Computed values

[DFT-r2SCAN] Ba3La2(CO3)5F2 (space group C2/m): entropy of lattice vibrations at 50 K = 54 J/(mol K), entropy of lattice vibrations at 100 K = 184 J/(mol K), entropy of lattice vibrations at 200 K = 410 J/(mol K), entropy of lattice vibrations at 298 K = 578 J/(mol K), entropy of lattice vibrations at 600 K = 937 J/(mol K), entropy of lattice vibrations at 1000 K = 1245 J/(mol K)
[DFT-r2SCAN] O7Y2Zr2 pyrochlore: entropy of lattice vibrations at 50 K = 19 J/(mol K), entropy of lattice vibrations at 100 K = 66 J/(mol K), entropy of lattice vibrations at 200 K = 162 J/(mol K), entropy of lattice vibrations at 298 K = 241 J/(mol K), entropy of lattice vibrations at 600 K = 409 J/(mol K), entropy of lattice vibrations at 1000 K = 543 J/(mol K)
[r2SCAN+rVV10] monoclinic Mg(NO3)2·2H2O (space group #14): entropy of lattice vibrations at 50 K = 16 J/(mol K), entropy of lattice vibrations at 100 K = 61 J/(mol K), entropy of lattice vibrations at 200 K = 153 J/(mol K), entropy of lattice vibrations at 298 K = 226 J/(mol K), entropy of lattice vibrations at 600 K = 399 J/(mol K), entropy of lattice vibrations at 1000 K = 550 J/(mol K)
[r2SCAN+U] Ni2Te3O8 (space group C2/c): entropy of lattice vibrations at 50 K = 22 J/(mol K), entropy of lattice vibrations at 100 K = 74 J/(mol K), entropy of lattice vibrations at 200 K = 183 J/(mol K), entropy of lattice vibrations at 298 K = 276 J/(mol K), entropy of lattice vibrations at 600 K = 472 J/(mol K), entropy of lattice vibrations at 1000 K = 629 J/(mol K) [experiment: standard entropy 293.3 J/(mol K) (powder, 298.15 K, relaxation calorimetry)]
[r2SCAN+rVV10] CsCl-type CsI: entropy of lattice vibrations at 50 K = 34.8 J/(mol K), entropy of lattice vibrations at 100 K = 65.8 J/(mol K), entropy of lattice vibrations at 200 K = 99.2 J/(mol K), entropy of lattice vibrations at 298 K = 119.0 J/(mol K), entropy of lattice vibrations at 600 K = 153.8 J/(mol K), entropy of lattice vibrations at 1000 K = 179.2 J/(mol K) [experiment: standard entropy 123.1 J/(mol K) (B2, 298.15 K)]
[r2SCAN+U] orthorhombic MgO3V (space group #62): entropy of lattice vibrations at 50 K = 2.5 J/(mol K), entropy of lattice vibrations at 100 K = 14.5 J/(mol K), entropy of lattice vibrations at 200 K = 49.0 J/(mol K), entropy of lattice vibrations at 298 K = 82.0 J/(mol K), entropy of lattice vibrations at 600 K = 156.0 J/(mol K), entropy of lattice vibrations at 1000 K = 217.0 J/(mol K)
[r2SCAN+rVV10] orthorhombic Cs3O3Rh (space group #63): entropy of lattice vibrations at 50 K = 56.7 J/(mol K), entropy of lattice vibrations at 100 K = 123.2 J/(mol K), entropy of lattice vibrations at 200 K = 212.8 J/(mol K), entropy of lattice vibrations at 298 K = 272.3 J/(mol K), entropy of lattice vibrations at 600 K = 385.7 J/(mol K), entropy of lattice vibrations at 1000 K = 472.5 J/(mol K)
[DFT-r2SCAN] orthorhombic AsRhTi (space group #62): entropy of lattice vibrations at 50 K = 5.7 J/(mol K), entropy of lattice vibrations at 100 K = 25.2 J/(mol K), entropy of lattice vibrations at 200 K = 62.4 J/(mol K), entropy of lattice vibrations at 298 K = 89.1 J/(mol K), entropy of lattice vibrations at 600 K = 139.2 J/(mol K), entropy of lattice vibrations at 1000 K = 177.0 J/(mol K)
[DFT-r2SCAN] Lu2Ti2O7 (space group C2/m): entropy of lattice vibrations at 50 K = 18 J/(mol K), entropy of lattice vibrations at 100 K = 62 J/(mol K), entropy of lattice vibrations at 200 K = 151 J/(mol K), entropy of lattice vibrations at 298 K = 226 J/(mol K), entropy of lattice vibrations at 600 K = 389 J/(mol K), entropy of lattice vibrations at 1000 K = 522 J/(mol K)
[DFT-r2SCAN] α-Cu3O8V2 (space group #2): entropy of lattice vibrations at 50 K = 21 J/(mol K), entropy of lattice vibrations at 100 K = 72 J/(mol K), entropy of lattice vibrations at 200 K = 176 J/(mol K), entropy of lattice vibrations at 298 K = 263 J/(mol K), entropy of lattice vibrations at 600 K = 452 J/(mol K), entropy of lattice vibrations at 1000 K = 608 J/(mol K)
[DFT-r2SCAN] Cu2ZnO4 (space group Fd-3m): entropy of lattice vibrations at 50 K = 4.9 J/(mol K), entropy of lattice vibrations at 100 K = 23.1 J/(mol K), entropy of lattice vibrations at 200 K = 73.5 J/(mol K), entropy of lattice vibrations at 298 K = 121.1 J/(mol K), entropy of lattice vibrations at 600 K = 226.1 J/(mol K), entropy of lattice vibrations at 1000 K = 310.8 J/(mol K)
[DFT-r2SCAN] chalcopyrite GaInP2 (space group #122): entropy of lattice vibrations at 50 K = 12.4 J/(mol K), entropy of lattice vibrations at 100 K = 36.8 J/(mol K), entropy of lattice vibrations at 200 K = 81.2 J/(mol K), entropy of lattice vibrations at 298 K = 114.4 J/(mol K), entropy of lattice vibrations at 600 K = 180.0 J/(mol K), entropy of lattice vibrations at 1000 K = 230.0 J/(mol K)
[DFT-r2SCAN] filled skutterudite LaP12Ru4: entropy of lattice vibrations at 50 K = 15 J/(mol K), entropy of lattice vibrations at 100 K = 73 J/(mol K), entropy of lattice vibrations at 200 K = 226 J/(mol K), entropy of lattice vibrations at 298 K = 359 J/(mol K), entropy of lattice vibrations at 600 K = 629 J/(mol K), entropy of lattice vibrations at 1000 K = 840 J/(mol K)
[DFT-r2SCAN] monoclinic Li5O6Tc (space group #12): entropy of lattice vibrations at 50 K = 5 J/(mol K), entropy of lattice vibrations at 100 K = 26 J/(mol K), entropy of lattice vibrations at 200 K = 104 J/(mol K), entropy of lattice vibrations at 298 K = 182 J/(mol K), entropy of lattice vibrations at 600 K = 359 J/(mol K), entropy of lattice vibrations at 1000 K = 504 J/(mol K)
[r2SCAN+U] triclinic BaBiLaNiO6 (space group #1): entropy of lattice vibrations at 50 K = 21 J/(mol K), entropy of lattice vibrations at 100 K = 72 J/(mol K), entropy of lattice vibrations at 200 K = 170 J/(mol K), entropy of lattice vibrations at 298 K = 248 J/(mol K), entropy of lattice vibrations at 600 K = 407 J/(mol K), entropy of lattice vibrations at 1000 K = 530 J/(mol K)
[DFT-r2SCAN] Ca6InO8 (space group Fm-3m): entropy of lattice vibrations at 50 K = 10 J/(mol K), entropy of lattice vibrations at 100 K = 61 J/(mol K), entropy of lattice vibrations at 200 K = 198 J/(mol K), entropy of lattice vibrations at 298 K = 314 J/(mol K), entropy of lattice vibrations at 600 K = 552 J/(mol K), entropy of lattice vibrations at 1000 K = 738 J/(mol K)